Computed values

| Compound | Space group | Case | Theory | Remark | Result | measured |
|---|---|---|---|---|---|---|
| Li2AgAsS4 | #121 | +4.5% biaxial strain in the (100) plane | PBEsol | without LO-TO splitting | highest zone-center phonon 382 cm-1 | - |
| vertical WSTe/Mo0.5W0.5S2 heterostructure of monolayers | - | - | r2SCAN+rVV10 with HSE06 band edges | this method failed a lab check: barrier for holes | hole barrier from the lower sheet into the upper -1.389 eV | - |
| Dion–Jacobson phase CsSr2Nb3O10 | - | p-type conduction | HSE06+SOC | - | Seebeck coefficient at 900 K (doping 1e+18 per cm³) 829 μV/K; Seebeck coefficient at 900 K (doping 1e+19 per cm³) 631 μV/K; Seebeck coefficient at 900 K (doping 1e+20 per cm³) 432 μV/K; Seebeck coefficient at 900 K (doping 1e+21 per cm³) 231 μV/K | - |
| Sc6OsO12 | #148 | - | r2SCAN shifted to the HSE06 gap | - | theoretical onset above band gap 0.05 eV; onset of direct absorption at 10 per μm 1.61 eV; direct absorption at 589 nm 0.30 per μm; efficiency of an ideal solar cell 0.5 μm thick by direct absorption 21.7 % | - |
| NbV5Mo2 | #139 | - | r2SCAN | - | field gradient Vzz (Nb) 0.79 ×10²¹ V/m²; field gradient's asymmetry (Nb) 0.00; quadrupole coupling size (Nb) 6.13 MHz; highest NQR line (Nb) 1.02 MHz; field gradient Vzz (Mo) 0.75 ×10²¹ V/m²; field gradient's asymmetry (Mo) 0.54 | - |
| Ca6Ag5Ga | #65 | - | r2SCAN | - | field gradient Vzz (Ga) 2.32 ×10²¹ V/m²; field gradient's asymmetry (Ga) 0.07; quadrupole coupling size (Ga) 9.61 MHz; highest NQR line (Ga) 4.81 MHz | - |
| Li2InGaTe4 | I-4 | - | r2SCAN+rVV10 shifted to the HSE06 gap | - | theoretical onset above band gap 0.10 eV; onset of direct absorption at 10 per μm 2.92 eV; direct absorption at 589 nm 0.00 per μm; efficiency of an ideal solar cell 0.5 μm thick by direct absorption 11.3 % | - |
| Mn5Si3-type Zr5Si3 | #193 | - | r2SCAN | - | phonon-limited resistivity at 300 K along the best direction in r2SCAN, with any correction for spin-orbit coupling 25.52 μΩ cm | - |
| HP-potassium triborate | - | conduction electrons | r2SCAN+SOC | - | highest power factor over relaxation time (300 K) 3.3 ×10¹⁰ W/(m K² s); highest power factor over relaxation time (600 K) 9.2 ×10¹⁰ W/(m K² s); highest power factor over relaxation time (900 K) 16 ×10¹⁰ W/(m K² s) | - |
| ScHfTi2CoPd11 | #38 | - | r2SCAN | - | formation energy -0.70 eV/atom | - |
| ScSbNi2O6 | #146 | -1.5% biaxial strain in the (11-20) plane | r2SCAN+rVV10 | not the ground state | largest spin moment on one atom 1.674 μB | unstrained ScSbNi2O6 (R3): ordered moment = 1.72 μB (for Ni, 4 K, neutron powder diffraction) |
| KPd2Pb2 | #139 | (001) slab | r2SCAN | - | surface energy 0.36 J/m2 | - |